DFT results

* B2 ScPd: PBEsol cell volume per atom 17 A^3/atom [expt.: volume 17.69 Å³/atom (diffraction)]
* NaCu2 [Fd-3m], neutral Cu monovacancy (VCu), 48-atom cell: optB88-vdW electronic density of states near the Fermi level (within about 0.4 eV) 0.271 states/eV per atom
* CdSb2O6 [P-31c], (10-10) surface: r2SCAN+rVV10 surface ionization energy 6.5 eV
* GaCr4Se8 [F-43m]: PBE magnetic moment 0.8 μB per atom
* SrFeSiO4 [Cc]: r2SCAN+U maximum local magnetic moment 3.31 μ_B, saturation magnetization 0.00 T, ferromagnetic stabilization energy relative to the lowest competing magnetic order -3 meV per magnetic atom
* zinc-blende InP [F-43m], -1% uniaxial strain along [111]: GW (G0W0@PBE) calculated Eg 1.2 eV [expt.: unstrained InP (sphalerite, F-43m): band gap 1.35 eV (at Γ)]
* InGeTe [R-3m]: r2SCAN with spin-orbit coupling E_inv (r2SCAN, negative for inverted bands) -0.35 eV
* antimony telluride, nanosheet, +0.5% biaxial strain in its plane: PBE lowest optical phonon frequency at Γ (imaginary shown as negative) 44.38 cm⁻¹
* CdZn2Se3 [I-4m2], on the lattice of MgZn2Se3: PBEsol mean nearest-neighbour distance 2.458 Å, average nearest-neighbor distance at the 4-coordinate Cd site 2.596 Å
* diamminenickel(II) chloride [C2/m]: HSE06+D3 maximum local magnetic moment 1.66 μ_B, saturation magnetization 0.00 T, ferromagnetic stabilization energy relative to the lowest competing magnetic order -3 meV per magnetic atom
* Ta4Ni5Si3 [Amm2]: PBE calculated density 11.62 g/cm3, signed distance to the hull of all other phases (positive above) 51 meV atom⁻¹, energy of cohesion 6.39 eV per atom, total density of states (TDOS) at EF 1.17 per eV per atom
* AlIrAgCu [P3m1]: PBEsol calculated density 11.45 g/cm3, mean nearest-neighbour distance 2.563 Å, lattice parameter along the a axis 2.785 Å, c lattice constant 8.437 Å, average nearest-neighbor distance at the 12-coordinate Al site 2.652 Å
* fluorite-type PtAl2 [Fm-3m], +3% biaxial strain in the (110) plane: r2SCAN e-ph coupling constant 0.472, electronic mean free path ℓ at 300 K 12.14 nm
* tungsten trifluoride [R-3c]: r2SCAN magnetic moment 0.0 μB per atom
* Tl2AgScCl6 [C2/m]: PET-MAD, harmonic, on a structure that the potential relaxed and DFT didn't frequency of the softest zone-centre optic mode with a machine-learning interatomic potential (negative when imaginary) 14 cm⁻¹, highest Γ-point phonon frequency without LO-TO splitting (machine-learning potential) 297 cm⁻¹, lowest phonon frequency at cell-doubling wavevectors from a machine-learning potential (negative if imaginary) -21 cm⁻¹, largest imaginary phonon frequency from a machine-learning potential (given as negative, 0 if none) -21 cm⁻¹, upper limit of the phonon spectrum predicted by an ML potential 335 cm⁻¹
* HfTaC2 [P4/mmm]: PBEsol lowest optical phonon frequency at Γ (imaginary shown as negative) 163.5 cm⁻¹, ρph(300 K) in the ab plane 16.57 μΩ·cm, ρc (phonon-limited, 300 K) 12.48 μΩ·cm, e-ph coupling constant 0.553, electronic mean free path ℓ at 300 K 6.988 nm